First-principles data

At the r2SCAN+rVV10 level, Rb3N2F9 (P321) shows an elastic shear modulus of 2.8 GPa, a Young's modulus (Y) of 7.6 GPa, a lateral contraction ratio ν of 0.34, a density of 2.64 g cm⁻³, a hydrostatic bulk modulus of 8.0 GPa and a universal anisotropic index of 2.4.
According to DFT-r2SCAN, Pd3Ag3Au2 (No. 71) has an ε′(633 nm) of -7.8 and an imaginary part of the dielectric constant at a wavelength of 633 nm of 15.
According to DFT-r2SCAN, ScZr3P4 (No. 13) has an elastic modulus c11 of 234 GPa, an elastic modulus c12 of 67.3 GPa, an elastic modulus c13 of 95.4 GPa, an elastic modulus c22 of 233 GPa, an elastic modulus c23 of 93.0 GPa and an elastic modulus c33 of 207 GPa.
According to r2SCAN+rVV10, CsLaTiS4 (P21/m) has an occupation n_5p per Cs atom of 6.0, a cesium 5p band centre (filled states only, valence band top at zero) of -7.18 eV, an occupation n_5d per La atom of 1.7, an occupation n_4f per La atom of 0.2, a lanthanum 4f band centre (filled states only, valence band top at zero) of -1.13 eV and an occupation n_3d per Ti atom of 2.7.
At the DFT-r2SCAN level, ordered Ba0.5Ca0.5Zn (No. 38) shows a Ba 5d partial density of states at the Fermi level per eV per Ba atom of 1.10, a Ca 3d partial density of states at the Fermi level per eV per Ca atom of 0.57 and a Zn 3d partial density of states at the Fermi level per eV per Zn atom of 0.006.
At the DFT-HSE06 level, Cs2AgAuTe2 (No. 187) shows a stiffness matrix element C33 of 32.26 GPa, a stiffness matrix element C44 of 10.61 GPa, a Poisson's ratio from the Hill-averaged bulk and shear moduli of 0.261, a vL (polycrystal) of 2.729 km s⁻¹, an aggregate shear-wave velocity VS of 1.552 km s⁻¹ and a θD from the mean sound velocity of 153.3 K.
At the DFT-PBEsol level, RuCo5Cu2 (No. 71) (+3% [001]/[100] shear strain) shows a calculated band gap of 0.00 eV.
At the DFT-r2SCAN level, K2Pd(CN)4 (No. 14) shows a principal component of the electric field gradient at the potassium site of 1.06 ×10²¹ V/m², a η of the EFG at K of 0.64, a K quadrupolar coupling constant CQ (absolute value) of 1.55 MHz and a highest nuclear quadrupole resonance frequency of potassium of 0.826 MHz.
According to r2SCAN+SOC, Ag2Cr2O7 (No. 2) has a band gap Eg including spin-orbit coupling (r2SCAN) of 1.43 eV.
According to r2SCAN+rVV10, a rhombohedral Sb(0001)/monoclinic Cu2GeS3(010) junction has a shortest nearest-neighbor distance across the interface of 2.68 Å and an interface dipole potential of -0.70 eV.
According to DFT-r2SCAN, Zr3Ti2Au3 (No. 193) (remark: metallic, and in good metals electrons carry most of the heat) has a ratio of bulk modulus to shear modulus of 2.84, a longitudinal sound velocity of 4.43 km s⁻¹, a sound velocity vT (shear mode) of 2.17 km s⁻¹, an average sound velocity of 2.44 km s⁻¹, a Debye characteristic temperature of 271 K and a theoretical minimum κL of 0.68 W/m-K.
According to DFT-r2SCAN, LaNi3PtB (No. 191) has an ε2 at 3 eV excluding the intraband (Drude) term of 15 and an ε2 at 5 eV excluding the intraband (Drude) term of 7.3.
At the r2SCAN+rVV10 level, a rhombohedral SrCN2(11-20)/tetragonal ZnCN2(110) junction shows a work of separation W_sep of 1.11 J/m2, a shortest nearest-neighbor distance across the interface of 1.99 Å and an interface dipole potential of -1.95 eV.
At the DFT-r2SCAN level, CrMn3Pt12 (No. 123) shows a net magnetization of 1.05 Bohr magnetons per atom.
According to DFT-r2SCAN, C40 WAl2 has a density of 8.67 g cm⁻³, a cohesion energy of 5.07 eV per atom and a density of states at the Fermi level of 0.726 per eV per atom.
At the DFT-r2SCAN level, marcasite-type FeP2 (Pnnm) (at 600 K) shows an a-axis phonon thermal conductivity κph of 33 W/m-K, a lattice thermal conductivity along [010] of 34 W/m-K and a κ_lat (c axis) of 39 W/m-K.
At the PET-OMAD-S+D3(BJ) (machine-learned potential) level, K4ZnSb2 (R-3m) (-1% biaxial strain in the (10-10) plane) shows a frequency of the lowest Γ-point optical mode (negative values denote imaginary frequencies) of 19.61 1/cm.
At the DFT-r2SCAN level, Ni2FeS3 (No. 189) shows an elastic shear modulus of 40 GPa and a Young's modulus (Y) of 107 GPa.
At the r2SCAN+SOC level, Cu2ZnSnTeSe3 (No. 8) (remark: The undoped crystal's own electrons and holes change the coefficient by 10 μV/K or more up to 10¹⁹ per cm³ at 300 K, up to 10²⁰ at 600 K and up to 10²⁰ at 900 K, and the second set's often at heavier doping and lower temperature too. Those values, of which some even have their sign reversed, hang on the overlap, and on giving electrons and holes the same relaxation time. r2SCAN can close a real gap. HSE06 gives these bands a gap of 0.48 eV) shows an intrinsic conductivity per unit relaxation time (σ/τ) along the best-conducting principal axis at T = 300 K of 1.5 ×10¹⁸ per Ω m s, an intrinsic conductivity per unit relaxation time (σ/τ) along the best-conducting principal axis at T = 600 K of 4.1 ×10¹⁸ per Ω m s, an intrinsic conductivity per unit relaxation time (σ/τ) along the best-conducting principal axis at T = 900 K of 7.9 ×10¹⁸ per Ω m s, an undoped σ/τ along the second-best conducting axis at 300 K of 0.88 ×10¹⁸ per Ω m s, an undoped σ/τ along the second-best conducting axis at 600 K of 2.7 ×10¹⁸ per Ω m s and an undoped σ/τ along the second-best conducting axis at 900 K of 5.4 ×10¹⁸ per Ω m s.
According to DFT-r2SCAN, Ca2SF2 (No. 164) has an elastic shear modulus of 43.0 GPa, a Young's modulus (Y) of 108 GPa, a lateral contraction ratio ν of 0.25, a density of 2.89 g cm⁻³, a hydrostatic bulk modulus of 72.5 GPa and a universal anisotropic index of 0.13.
At the DFT-HSE06 level, ordered PdTe0.75Se1.25 (No. 156) shows an average volume per atom of 21.5 Å^3/atom.
At the a hybrid's calculation of manganese's light (HSE06 ΔSCF on r2SCAN+U's structure, scaled to measurement) level, Ca2LaMg2Ge2O8(AsO4) (No. 142) (ion: Mn2+) shows a Mn²⁺ emission energy of 1.48 eV.
At the a hybrid's calculation of manganese's light (HSE06 ΔSCF on r2SCAN+U's structure, scaled to measurement) level, CaY2S2F4 (No. 139) shows a Mn²⁺ emission energy of 2.51 eV.
At the DFT-r2SCAN level, Y2PdSi3(100) (No. 69) (top layer half a layer of Y, then PdSi3) shows a specific surface energy of 1.82 J/m2.
According to DFT-HSE06, a substitutional Pt impurity at the Pd site (Pt(Pd)) (next to 4 Cr and 8 Pd) in CrPd6Ga (No. 123) (sublattice concentration 1/24) (remark: doubtful: the cell isn't fully relaxed) has a ΔE_sub of -0.39 eV.
At the DFT-r2SCAN level, Ba4CeIr3O12 (No. 12) shows a resistivity × MFP, worst axis of 79.2 ×10⁻¹⁶ Ω m² and a charge-current spin polarization Pj of -57 %.
According to DFT-r2SCAN, HfZr2Pd4As4 (Pm) has a principal component of the electric field gradient at the hafnium site of -7.56 ×10²¹ V/m², a η of the EFG at Hf of 0.02, a Hf quadrupolar coupling constant CQ (absolute value) of 616 MHz and a highest nuclear quadrupole resonance frequency of hafnium of 132 MHz.
According to r2SCAN with hybrid band edges, a-Zr0.8Lu0.2O1.9/GaN (remark: a learned potential made the glass) has a valence band discontinuity (barrier for holes) of 0.967 eV.
According to r2SCAN+U, LuFeO3 orthoferrite has an average volume per atom of 11.0 Å^3/atom. When it is measured, the volume is 10.94 Å³/atom (diffraction).
According to r2SCAN with HSE06 band edges, a missing S atom (v(S)) in ordered AgSn0.5Ge0.5S2 (No. 31) (Wyckoff site 4b, x = 0.2, y = 0.19, z = 0.59) (remark: further charges may be stable) has a FWHM at 300 K of the luminescence from electron capture by a centre of charge +2 of 0.45 eV.
According to r2SCAN+U, Y2Mn2O7 (Fd-3m) has a mean Y Bader volume of 11.8 Å³, a mean Mn Bader volume of 6.8 Å³ and a mean O Bader volume of 12.1 Å³.
At the r2SCAN+rVV10 with HSE06 band edges level, a substitutional Se impurity at the As site (Se(As)) in LaAs2 (No. 14) (Wyckoff 4e, fractional coordinates (0.46, 0.15, 0.67), defect formation energy minimized over allowed chemical potentials) shows a charge-state +1 formation energy (EF at the VB maximum) of 0.78 eV, a charge-state 0 formation energy (EF at the VB maximum) of 0.88 eV and a charge-state -1 formation energy (EF at the VB maximum) of 1.01 eV.